Simulation summary

optB86b-vdW predicts that scheelite SrWO4 (I41/a) has a ΔE$_f$ of -2.84 eV per atom. Experimentally, it has a formation enthalpy of -398.3 kcal/mol (298 K). r²SCAN + SOC gives monoclinic Fe$_5$Rh$_2$Pt$_5$ (C2/m, #12) a magneto-crystalline anisotropy energy density K$_{MCA}$ of 1.25 MJ/m³, a magnetocrystalline anisotropy energy of 0.26 meV per magnetic atom, a magnetocrystalline anisotropy field μ₀H_A of 2.4 T, a κ (magnetic hardness) of 0.96, an upper limit of the energy product of 336 kJ/m³ and a spin-only magnetisation of 1.30 T. r²SCAN+rVV10 gives a bilayer with YOI on top of MoSi$_2$N$_4$ an interlayer binding energy of 14.8 meV Å⁻², a vdW gap width of 3.56 Å and an interfacial dipole step ΔV of 0.0206 eV. r²SCAN+rVV10 predicts that trigonal TlNpCl$_6$ (P-31c, #163) has an electron effective mass in the ab plane of 6.3 m_e and an electron effective mass along c of 7.8 m_e. r²SCAN+rVV10 gives triclinic ScPSe$_3$S (P-1, #2) a bulk modulus B of 23 GPa. r²SCAN+rVV10 shifted to the HSE06 gap predicts that triclinic PtAu$_2$F$_8$ (P-1, #2) has a calculated absorption threshold measured from the band-gap energy of 0.06 eV, a threshold energy for direct absorption of 10 per micrometer of 1.51 eV, an optical absorption coefficient for vertical transitions at a wavelength of 589 nm of 18 per μm and a photovoltaic efficiency limit of a 0.5 μm film from direct optical transitions of 31.3 %. DFT-r2SCAN predicts that orthorhombic Ba$_4$PtTi$_2$O$_{10}$ (Cmce, #64) has an energy spacing of the two uppermost valence bands of 0.00 eV. r²SCAN+U predicts that triclinic CrSn$_2$V$_3$(PO$_4$)$_6$ (P1, #1) has an energy above the convex hull of 54 meV/atom, a ρ of 3.68 g/cm^3 and a SOC-corrected formation energy of -2.386 eV per atom. r²SCAN+D3(BJ) gives BaZn2GaSn (Fmm2) a density of states within about 0.4 eV of the Fermi energy of 0.316 states/eV per atom. B3LYP gives monoclinic Ta$_2$O$_5$ (C2/m, #12) (+4.5% shear, axes [001] and [010]) a calculated lowest direct bandgap of 5.140 eV and a median photon energy hν for optical transitions of 9.664 eV. As measured, unstrained Ta2O5 (Amm2) has a band gap of 4.0 eV (powder, diffuse reflectance). DFT-r2SCAN predicts that Mg2OsH4 (Cmcm) has an atomization energy per atom with SOC of 3.29 eV per atom. r²SCAN+rVV10 predicts that a TaSi$_2$(10-11)/Sr$_2$NI(11-20) stack, fit 3 has a smallest cross-interface atomic separation of 1.70 Å and an interface dipole barrier of 2.98 eV. DFT-r2SCAN gives cubic Sr$_3$Ni$_4$Ga$_4$ (I-43m, #217) an imaginary dielectric function ε$_2$ (interband only) at 0.5 eV of 98, an imaginary dielectric function ε$_2$ (interband only) at 0.75 eV of 69, an imaginary dielectric function ε$_2$ (interband only) at 1 eV of 32, an imaginary dielectric function ε$_2$ (interband only) at 1.25 eV of 17, an imaginary dielectric function ε$_2$ (interband only) at 1.5 eV of 16 and an imaginary dielectric function ε$_2$ (interband only) at 2 eV of 15. HSE06 + SOC predicts that holes in monoclinic RhSiTe (P2$_1$/c, #14) has a thermopower S with 1e+18 carriers/cm³ at 900 K of 549 μV/K, a thermopower S with 1e+19 carriers/cm³ at 900 K of 517 μV/K, a thermopower S with 1e+20 carriers/cm³ at 900 K of 324 μV/K and a thermopower S with 1e+21 carriers/cm³ at 900 K of 145 μV/K. r²SCAN+rVV10 shifted to the HSE06 gap predicts that monoclinic C$_{18}$H$_{15}$Br$_2$NO$_2$ (Pc, #7) has a long-wavelength refractive index of 1.83, an optical permittivity ε$_{opt}$ of 3.36, a refractive index at 589 nm of 1.94, an optical birefringence (λ → ∞) of 0.192, a Δn(589 nm) of 0.285 and an Abbe coefficient of 7.6. DFT-r2SCAN gives Mg3Al14O24 (Cm) a V/N of 9.4 Å3/atom. MACE-MPA-0 (machine-learned potential) predicts that orthorhombic BaMgZn$_2$ (Amm2, #38) has a lowest optical phonon frequency at Γ (imaginary shown as negative) of 57.50 1/cm. r²SCAN+rVV10 predicts that MgMo3S4 (P-1) has a shear modulus of 52 GPa and a Young's modulus E of 133 GPa. r²SCAN with HSE06 band edges predicts that the point defect $\mathrm{C_{O}}$ in rhombohedral Ca$_3$WO$_6$ (R-3, #148) (Wyckoff position 18f (0.03, 0.19, 0.4), at the chemical potential limit most favorable to the defect) (remark: further charges may be stable) has a formation energy at the VBM for charge state +4 of -6.00 eV, a formation energy at the VBM for charge state +3 of -3.06 eV, a formation energy at the VBM for charge state +2 of -1.46 eV, a formation energy at the VBM for charge state +1 of 1.32 eV, a formation energy at the VBM for charge state 0 of 4.74 eV and a formation energy at the VBM for charge state -1 of 8.13 eV. DFT-r2SCAN predicts that triclinic Na$_5$Bi(P$_2$O$_7$)$_2$ (P-1, #2) has a m$_e$* (DOS) of 3.0 m_e, a CB effective density of states at room temperature of 1.3e+20 cm⁻³, an energy separation to the next conduction band of 0.42 eV, an effective mass of a hole (m*$_h$) of 15 m_e, a m*$_{DOS}$,h of 15 m_e and a N$_v$ at room temperature of 1.4e+21 cm⁻³. MVS gives tetragonal BaMn$_2$PSb (I4mm, #107) (AFM stacking of FM (100) layers) a total magnetic moment per atom of 0.00 μ_B/atom. DFT-r2SCAN predicts that tetragonal Cu$_3$FeS$_4$ (I-42m, #121) has a principal EFG component V$_{zz}$ at the Fe site of 0.54 ×10²¹ V/m², an asymmetry parameter η of the Fe EFG tensor of 0.00, a principal EFG component V$_{zz}$ at the S site of -0.27 ×10²¹ V/m², an asymmetry parameter η of the S EFG tensor of 0.19, a S quadrupolar coupling magnitude of 0.461 MHz and a highest pure quadrupole resonance frequency of sulfur of 0.232 MHz. DFT-HSE06 gives tetragonal CdBe$_3$Te$_4$ (I-42m, #121) a calculated E$_g$ (direct) of 2.75 eV, a calculated E$_g$ (with SOC) of 2.43 eV, a ρ of 5.37 g/cm^3 and a decomposition energy (negative if stable) of 46 meV/atom. DFT-r2SCAN gives Mg3Zn2Sn (P4/mmm) a V/N of 19.4 Å3/atom. the study of doping limits (r²SCAN, against HSE06's band edges) predicts that monoclinic Cu$_2$ZnSiSeS$_3$ (Cm, #8) has an n-type doping limit below the CBM of 1.45 eV and a p-type dopability limit above the valence band edge of 0.18 eV. r²SCAN with HSE06 band edges gives the point defect $\mathrm{N_{O}}$ in tetragonal Mg$_6$CdZnO$_8$ (P4/mmm, #123) (2f site at (0, 0.5, 0), at the chemical potential limit giving the lowest defect formation energy) a defect formation enthalpy with the Fermi energy at midgap of 2.90 eV. DFT-HSE06 predicts that AgCrOF4 (P-1) has a largest absolute integrated magnetization in any Cr atomic sphere of 1.83 Bohr magnetons, a largest absolute integrated magnetization in any Ag atomic sphere of 0.59 Bohr magnetons and a largest absolute integrated magnetization in any O atomic sphere of 0.41 Bohr magnetons. r²SCAN+U predicts that tetragonal BaYCuCoO$_5$ (P4/nmm, #129) has an energy above the convex hull of 5 meV/atom and a ρ of 6.27 g/cm^3. DFT-PBEsol predicts that rhombohedral Ga$_4$AlBN$_6$ (R3, #146) (at 4 gigapascals) has a lowest optical phonon frequency at Γ (imaginary shown as negative) of 160.5 1/cm. DFT-r2SCAN gives orthorhombic Li$_2$PdO$_2$ (Immm, #71) a calculated band-gap energy of 1.61 eV. DFT-r2SCAN predicts that ZrZnSn2 (P4/mmm) (on the lattice of ZrZnAl2) has a lowest optical phonon frequency at Γ (imaginary shown as negative) of 124.7 1/cm. DFT-r2SCAN predicts that Y4Zn5Ge6 (Cmc21) has a second-order elastic constant C$_{44}$ of 59.3 GPa, a second-order elastic constant C$_{55}$ of 51.4 GPa and a second-order elastic constant C$_{66}$ of 72.0 GPa.